* tetragonal PdF2: DFT-r2SCAN heat capacity at 50 K and constant volume 15.0 J/(mol K), heat capacity at 100 K and constant volume 35.4 J/(mol K), heat capacity at 200 K and constant volume 57.6 J/(mol K), heat capacity at 298 K and constant volume 66.0 J/(mol K), heat capacity at 600 K and constant volume 72.3 J/(mol K), heat capacity at 1000 K and constant volume 73.8 J/(mol K)
* FeS in P4/nmm, #129, +2% uniaxial strain along [100], other dimensions held: PBEsol+DMFT Sommerfeld constant 3.890 mJ/(mol K²); vs measured: FeS (P4/nmm): Sommerfeld coefficient = 3.8 mJ/(mol K²) (from 0.4 to 15 K, from the heat capacity, on crystals)
* glassy W71Ni29 (at.%): DFT-r2SCAN (remark: a learned potential made the glass; some cells are partly ordered) S_vib(300 K) 4.27 k_B per atom, zero point energy E_ZP 28.9 meV per atom
* CuAuIn2Te4 in I-4: r2SCAN+rVV10 heat capacity at 50 K and constant volume 100.8 J/(mol K), heat capacity at 100 K and constant volume 159.2 J/(mol K), heat capacity at 200 K and constant volume 188.0 J/(mol K), heat capacity at 298 K and constant volume 193.6 J/(mol K), heat capacity at 600 K and constant volume 198.4 J/(mol K), heat capacity at 1000 K and constant volume 199.2 J/(mol K)
* Zn4Cu8Y in I4/mmm, #139: DFT-r2SCAN energy above the convex hull 43 meV per atom, atomisation energy per atom 3.31 eV/atom, DOS at the Fermi level 0.33 per eV per atom, bare electronic specific heat coefficient γ 10.3 mJ/(mol K²), calculated density 8.10 g/cc
* ordered InTe0.75Se0.25 in P2/c, #13: r2SCAN+rVV10 energy above the convex hull 68 meV per atom, atomisation energy per atom 3.02 eV/atom, DOS at the Fermi level 0.46 per eV per atom, bare electronic specific heat coefficient γ 2.18 mJ/(mol K²), calculated density 6.73 g/cc, formation energy E_f calculated with spin–orbit coupling (SOC) -0.419 eV/atom
* ZnNiY2 in P4/mmm, #123: PBEsol+DMFT Sommerfeld constant 5.564 mJ/(mol K²)
* B0.5Si0.5O1.5N0.167 glass: r2SCAN+rVV10 (remark: a learned potential made the glass; the cells have voids) S_vib(300 K) 1.60 k_B per atom, zero point energy E_ZP 118 meV per atom